When the (010) face of Ag5SnSe6 [C2/m, #12] (5.8-Å-thick slab) is calculated with r²SCAN, the work function is 4.90 eV.
We ran r²SCAN on Mg4NiZn [I4/mcm, #140] and found that its hyperbolic window width is 0.00 eV and its ⟨ε2^inter⟩ (800–2500 nm) is 43.
When Sr2Pd6AlP [R-3m, #166] is calculated with r²SCAN, the N(EF) is 0.074 per eV per atom.
When potassium calcium triiodide (KCaI3) [Cmcm, #63] is calculated with a hybrid's calculation of manganese's light (HSE06 ΔSCF on r2SCAN+U's structure, scaled to measurement), the luminescence energy of divalent manganese is 2.11 eV.
We ran HSE12s on c-indium sesquioxide (ε_biax = +2.4% in the (001) plane) and found that its calculated energy gap is 2.71 eV. In the lab, unstrained In2O3 (cubic, Ia-3) shows a band gap of 2.8 eV (direct).
We ran Boltzmann equation in PET-MAD, on a structure that the potential relaxed and DFT didn't on TlAgZn2As2Se6 [I222, #23] (temperature: 300) and found that its average κL at 300 K (MLIP, BTE) is 0.43 W/mK, its MLIP-BTE lattice thermal conductivity κL in the best-conducting direction at 300 K is 0.46 W/mK, its smallest principal value of the MLIP-based BTE lattice thermal conductivity tensor at 300 K is 0.38 W/mK, its κph anisotropy ratio (max/min, 300 K, MLFF + BTE) is 1.21, its isotropic average of κl at 300 K in the absence of isotopic disorder (MLFF-based Boltzmann transport calculation) is 0.43 W/mK and its MLIP-predicted mean relative line width of the phonon modes at 300 K from the Peierls-Boltzmann equation is 3.55 %.
When Ba2TiSeS3 [Immm] is calculated with r2SCAN+rVV10, the calculated energy gap is 0.00 eV.
We ran HSE06 on La2NiO4 [I4/mmm, #139] and found that its calculated Eg^dir is 3.13 eV.
When YZrZn4 [Pmmm, #47] is calculated with r²SCAN, the mean Y Bader volume is 15.8 Å3, the mean Zr Bader volume is 16.6 Å3 and the mean Zn Bader volume is 19.4 Å3.
We ran a dielectric-dependent hybrid with spin–orbit coupling on a LaAlO3/LaGaO3 heterostructure (substrate: LaGaO3(001)) and found that its valence-band edge of the first layer above that of the second layer is 0.178 eV, its calculated Eg(first layer) is 5.358 eV and its calculated Eg(second layer) is 5.822 eV.
When TaNb3 [Fm-3m] is calculated with r²SCAN, the shear modulus is 39.4 GPa, the Young's modulus E is 110 GPa, the Poisson's ratio (μ) is 0.40, the theoretical density is 10.6 g/cm3, the bulk modulus (K) is 182 GPa and the universal anisotropy index A^U is 0.58.
When La2O2(O2) [C2/m, #12] (temperature: 300, grain: 20) is calculated with r²SCAN, the c-axis phonon thermal conductivity κph at T = 300 K (Boltzmann transport equation, r²SCAN meta-GGA) is 6.68 W/mK.